DFT results

Compound & Symmetry & Case & Method & Result & experiment \\
\hline
NbSe$_{2}$Br$_{2}$ & P$\bar{1}$, triclinic & - & r2SCAN+rVV10 & bulk over shear modulus 1.73; longitudinal sound speed 3.05 km/s; transverse sound speed 1.74 km/s; mean sound speed 1.94 km/s; Debye temperature 194 K; minimum lattice thermal conductivity 0.41 W/(m K) & - \\
GdHg & Pm-3m & - & r2SCAN & volume 26.0 Å³ per atom & volume = 25.72 Å³/atom (diffraction) \\
Ga$_{3}$Pb$_{3}$SbSi$_{2}$O$_{14}$ & P321, trigonal & - & r2SCAN & strongest infrared line 882 cm-1; strongest infrared line's intensity 2193 km/mol; total infrared intensity 16646 km/mol; highest polar longitudinal frequency 1006 cm-1 & - \\
Ta$_{2}$Fe$_{3}$Co intermetallic & R$\bar{3}$m, rhombohedral & parallel magnetic moments & LDA & magnetic moment 0.40 μB per atom & - \\
CoPd$_{3}$ intermetallic & P4/mmm, tetragonal & - & SOGGA & volume 13.5 Å³ per atom & - \\
potassium cadmium bismuth chloride KCdBiCl$_{6}$ & P312, trigonal & - & PET-OMAD-S (machine-learned potential) & lowest optical phonon at the zone centre (negative if imaginary) 33.25 cm⁻¹ & - \\
KIn3F4 & Pm & - & PBEsol & volume 19.4 Å³ per atom & - \\
calcium beryllium nitride Ca$_{2}$BeN$_{2}$ & I4/mmm, tetragonal & - & r2SCAN shifted to the HSE06 gap & refractive index at long wavelengths 2.21; electronic permittivity 4.90; refractive index at 589 nm 2.35; birefringence at long wavelengths 0.229; birefringence at 589 nm 0.301; onset of direct absorption at 1 per μm 2.98 eV & - \\
Ca$_{3}$Mg$_{2}$Pd$_{3}$ intermetallic & P6$_{3}$/mcm, hexagonal & - & r2SCAN & states at the Fermi level per eV per atom of its element (Ca 3d) 0.39; states at the Fermi level per eV per atom of its element (Pd 4d) 0.10 & - \\
C$_{12}$H$_{20}$N$_{12}$Na$_{2}$NiO$_{18}$ & P$\bar{1}$, triclinic & - & r2SCAN+rVV10 & electrons per atom (filled shells, N 2p) 3.4; band centre from the valence band top (filled shells, N 2p) -5.83 eV; electrons per atom (filled shells, H 1s) 0.4; band centre from the valence band top (filled shells, H 1s) -8.65 eV & - \\
PaNa$_{3}$Ge$_{2}$S$_{6}$ & C2/m, monoclinic & - & HSE06 & calculated band gap 2.25 eV & - \\
MgZrIn$_{2}$ intermetallic & Cmmm, orthorhombic & - & r2SCAN & formation energy -0.30 eV per atom & - \\